According to LDA, C2H6Zn (P2_1/c, monoclinic) has an atomic volume of 8.3 A^3/atom.
At the r²SCAN+rVV10 level, amorphous Si21Sb13Te66 (remark: a learned potential made the glass) shows an average Born dynamical charge of antimony of 2.68 e, an average Born dynamical charge of silicon of 1.90 e and an average Born dynamical charge of tellurium of -1.17 e.
At the r²SCAN+U level, Mo2InScO8 (P-3m1, trigonal) shows a bulk modulus divided by modulus of rigidity of 2.05, a longitudinal wave velocity of 4.14 km s⁻¹, a transverse speed of sound of 2.25 km s⁻¹, a vm of 2.51 km s⁻¹, a θD of 286 K and a minimum lattice thermal conductivity of 0.70 W m-1 K-1.
According to r²SCAN with HSE06 band edges, Te on Sb's site in CaCuSb (P63/mmc) has a (0/+) defect level above the top of the valence band of 0.28 eV and a donor ionization energy (0/+) of 0.01 eV.
According to r²SCAN+rVV10, Ag2Br3 (C2/m, monoclinic) has a plasma frequency of 2.19 eV, a square root of the mean-square Fermi velocity of 2.96 ×10⁵ m/s, a product of resistivity and mean free path of 33.3 ×10⁻¹⁶ Ω m², a lowest free-carrier plasma energy of 0.51 eV, a max. plasma freq. of 3.27 eV and a ρλ product along the best axis of 16.2 ×10⁻¹⁶ Ω m².
According to MACE-MPA-0 (machine-learned potential), a neutral Ir vacancy in Ga4InIrY (P4/mmm, tetragonal) (28-atom cell, chemical potentials of the pure elements) has a formation energy of 2.57 eV.
At the r2SCAN level, Lu2Ba3S6 (I4/mmm, tetragonal) shows a theoretical density of 4.899 g/cm^3, a mean NN distance of 2.700 angstrom, an a of 5.081 angstrom, a c-axis lattice parameter of 25.06 angstrom and an average distance from the S site to its first coordination shell of 2.571 angstrom.
According to rVV10, C6H12N2O4 (P-1, triclinic) (at p = 1 GPa) has an atomic volume of 7.8 A^3/atom. Measurements on C6H12N2O4 (P-1) at ambient pressure find a volume of 8.17 Å³/atom (120 K, diffraction).
At the r²SCAN+rVV10 level, TiU3Rb3S8 (R-3m, rhombohedral) shows an EF-referenced center of mass of the occupied Ti 3d partial DOS of -2.15 eV, a 3p-projected electron count per S site in the occupied bands of 4.7 and an EF-referenced center of mass of the occupied S 3p partial DOS of -3.65 eV.
At the r2SCAN level, Ag3Sb (Pmmn) shows a theoretical density of 9.50 g/cm^3, an energy above the lowest-energy combination of other phases of 44 meV/atom, an E_coh per atom of 2.74 eV/atom and a DOS at the Fermi level of 0.20 per eV per atom. Experimentally, Ag3Sb (dyscrasite) has a density of 9.74 g/cm³ (natural mineral).
According to r²SCAN shifted to the HSE06 gap, MoMgCa2O6 (P2_1/c, monoclinic) has an energy at which direct absorption first reaches 1 per micrometre of 4.06 eV, a calculated absorption threshold measured from the band-gap energy of 0.12 eV, an energy at which direct absorption first reaches 10 per micrometre of 4.23 eV, a direct-transition absorption coefficient α(589 nm) of 0.00 per μm and a theoretical maximum power conversion efficiency of a 0.5 μm thick solar cell from direct absorption of 0.0 %.
According to r²SCAN+rVV10, RbLuSe2 (0001) (R-3m) with an Ac (111) (Fm-3m) overlayer has a shortest film–substrate distance of 4.40 angstrom and an interface dipole potential of 1.49 eV.
According to r2SCAN, Sr2AgGe (P21/m) (remark: metallic, and in good metals electrons carry most of the heat) has a bulk modulus divided by modulus of rigidity of 1.74, a longitudinal wave velocity of 3.57 km s⁻¹, a transverse speed of sound of 2.04 km s⁻¹, a vm of 2.26 km s⁻¹, a θD of 216 K and a minimum lattice thermal conductivity of 0.44 W m-1 K-1.
At the r²SCAN+SOC level, AlIrNbLi (F-43m, cubic) (remark: doubtful: the gap is so narrow that the bands may be inverted) shows a me* of 0.26 mₑ.
At the r²SCAN+rVV10 level, amorphous La66Si19Zr15 oxide (remark: a learned potential made the glass) shows a minimum thermal conductivity at room temperature (Cahill-Pohl model) of 0.78 W m-1 K-1, a Cahill-Pohl lower limit to the thermal conductivity at high T of 0.85 W m-1 K-1, a longitudinal elastic wave speed of 4.62 km s⁻¹ and a S-wave velocity of 2.39 km s⁻¹.
According to r²SCAN shifted to the HSE06 gap, La2Mo3O12 (C2/c) has a nb(589 nm) of 2.06, a principal refractive index at 589 nm (axis nearly normal to the ab plane) of 2.11 and a real part of the refractive index at 589 nm with the electric field 4° off the a axis of 2.11.